## UTeAs (I4/mmm, at liquid helium temperature, by neutron diffraction)
Experimental results
direction of the moments: along c